Computed values

Calculations on KMgP (#129) with r2SCAN+rVV10 yield a volumetric mass density of 2.13 g/cm3, a ΔE vs. competing phases of -172 meV/atom and a cohesive energy E_c of 2.91 eV atom⁻¹.
Calculations on AgAl (#10) with DFT-LDA yield an atomic volume of 15.8 Å³ per atom. In experiments on AgAl (R-3m), the volume is 17.18 Å³/atom (diffraction).
Calculations on SrZnO2 (strontium zinc oxide) (#123) with hybrid DFT (HSE06) yield a total magnetic moment per atom of 0.00 μB/atom.
With PET-MAD-S 1.6 (machine-learned potential), we obtain for L12 YIn3 a Voigt–Reuss–Hill shear modulus of 26.77 GPa, an isotropic Young's modulus in the Voigt–Reuss–Hill (VRH) scheme of 68.81 GPa, an elastic tensor component C11 of 81.29 GPa, an elastic tensor component C12 of 39.47 GPa, an elastic tensor component C44 of 31.58 GPa and a VRH Poisson's ratio of 0.285.
With DFT (r2SCAN), we obtain for CsCl-type ZrCu a lowest optical phonon frequency ω_opt(Γ) of 157 1/cm and a highest zone-centre vibrational wavenumber excluding the longitudinal-optical (LO) shift of 157 1/cm.
Calculations on YAuC (#194) with DFT (r2SCAN) yield a ΔH_f of 0.10 eV atom⁻¹.
With DFT (PBEsol), we obtain for CeOs2 (#227) a phonon-limited electrical resistivity at 300 K in the lowest-resistivity direction of 95.46 μΩ cm, a ratio of the largest to the smallest principal resistivity of 1.00, a resistivity due to phonon scattering at 77 K, calculated with Ziman's formula of 20.35 μΩ cm, a phonon-limited TCR at 300 K of 0.34 % per K, a τ_Drude(300 K) of 11.9 fs and a DFT-PBEsol intraband plasma frequency of 2.08 eV.
With DFT (PBEsol), we obtain for Sr3HfZr2O9 (#65) an effective mass of electrons of 0.49 mₑ.
With PBEsol+DMFT at 600 K, paramagnetic, we obtain for CuRh2O4 (I41/amd) (double counting: following, kelvin: 600) an E_g (DMFT, paramagnetic) of 0.0 eV, a DMFT mass enhancement of 1.0, a DMFT electronic specific heat coefficient per formula unit of 20.5 mJ/(mol K²), a largest long-time local moment (z component, paramagnetic DMFT) of 0.0 Bohr magnetons and a largest single-axis instantaneous local moment from dynamical mean-field theory of 1.06 Bohr magnetons.
Calculations on Si2CO6 (#21) with DFT (PBEsol) (remark: doubtful) yield an avg. distance from Si to its 4 NNs of 1.610 Å.
Calculations on LiSn3 (#221) with anisotropic Eliashberg theory in r2SCAN yield a superconducting transition temperature from anisotropic Eliashberg theory with the r2SCAN functional of 9.0 K.
With DFT (r2SCAN), we obtain for ordered Ba0.5Sr0.5Sn3 (#187) a volumetric mass density of 6.27 g/cm3, a ΔE vs. competing phases of 51 meV/atom, a cohesive energy E_c of 3.36 eV atom⁻¹ and a N(E_F) of 0.37 per eV per atom.
Calculations on LaAg3Al2 (#191) with DFT (r2SCAN) yield an atomic volume of 20.2 Å³ per atom. In experiments on it, the volume is 20.21 Å³/atom (diffraction).
With DFT (r2SCAN), we obtain for BaAgCu3S3 (#63) a volumetric mass density of 5.83 g/cm3, a ΔE vs. competing phases of 82 meV/atom and a cohesive energy E_c of 3.89 eV atom⁻¹.
Calculations on Nb4Pt4Ga4H (#35) (non-spin-polarized) with DFT (r2SCAN) yield an atomic volume of 17.1 Å³ per atom.
With DFT (r2SCAN), we obtain for TlScS2 (#194) an atomic volume of 23.5 Å³ per atom.